First-principles data

compound & space group & system & functional & remark & result & experimental value \\
\hline
alpha-Mg & - & +1.5% equibiaxial strain in (0001) & PBEsol & - & resistivity times mean free path, ρλ (in the basal plane) 9.802 10⁻¹⁶ Ω m²; resistivity times mean free path, ρλ (along c) 9.096 10⁻¹⁶ Ω m²; mean in-plane stress, positive in tension 1.161 GPa & - \\
triclinic W14Na5O44 & P-1 & - & r2SCAN & - & density 6.62 g/cm³; energy above competing phases 11 meV/atom; cohesive energy 6.16 eV/atom; states at Fermi level 0.15 per eV per atom & - \\
cubic PtHfSi & F-43m & +0.75% equibiaxial strain in (111) & PBEsol & - & lattice constant a 6.068 Å; density 11.95 g/cm³; mean distance to the nearest neighbour 2.608 Å; shortest distance from Si to its first shell of neighbours 2.603 Å; longest distance from Si to its first shell of neighbours 2.635 Å; strain normal to the (111) plane -0.604 % & - \\
tetragonal spinel V2MnO4 & I41/amd & - & r2SCAN & - & volume 10.9 Å³/atom & V2MnO4 (Fd-3m): volume 11.04 Å³/atom (diffraction) \\
cubic CoMg2H6 & Fm-3m & - & r2SCAN & the magnetic order is undecided & largest atomic moment 0.41 μB; magnetisation 0.11 T; size of the spin polarisation at Fermi level 11 %; lead of parallel spins over the best other order 2 meV per magnetic atom & - \\
hexagonal ordered Hf0.5Ti0.5B2 & P6/mmm & - & r2SCAN & - & density 8.11 g/cm³; energy above competing phases 12 meV/atom; cohesive energy 7.05 eV/atom; states at Fermi level 0.11 per eV per atom & - \\
Rb2NiPdF6 & P4/mmm & - & r2SCAN+U & - & largest atomic moment 1.72 μB; magnetisation 0.00 T & - \\
monoclinic PbRb2GeBr6 & Pc & - & r2SCAN & - & volume 37.1 Å³/atom & - \\
GaOCl & Pca21 & - & r2SCAN, of the electrons alone, at long wavelengths & - & birefringence 0.066; refractive index 1.692 & - \\
tetragonal Sn3NiLa & I4mm & - & r2SCAN & - & net magnetic moment 0.00 μB/atom & - \\
PtSnSe4 & - & isolated sheet & PBEsol & - & lowest optical phonon at the zone centre (negative if imaginary) 77.93 cm⁻¹ & - \\
half-Heusler PtMgSb & - & - & PET-OMAD-S (machine-learned potential) & without LO-TO splitting & highest zone-center phonon frequency 239 cm-1 & - \\
monoclinic SCl4 & P2/c & - & the Bethe-Salpeter equation (on r2SCAN's bands) & - & binding energy of the lowest singlet exciton by the Bethe-Salpeter equation 0.980 eV; height of the first bright exciton above the lowest singlet 0.000 meV; height of the lowest singlet exciton above the lowest triplet 934.7 meV & - \\
tetragonal Mo2CuBiO8 & I-4 & - & HSE06 & - & computed band gap 2.17 eV & - \\
monoclinic AcCs3I6 & P21/c & - & PBE & - & density 3.85 g/cm³; energy above competing phases -17 meV/atom; cohesive energy 2.97 eV/atom & - \\
MoCoP & Pnma & - & r2SCAN & the magnetic order is undecided & net magnetic moment 0.05 μB/atom & - \\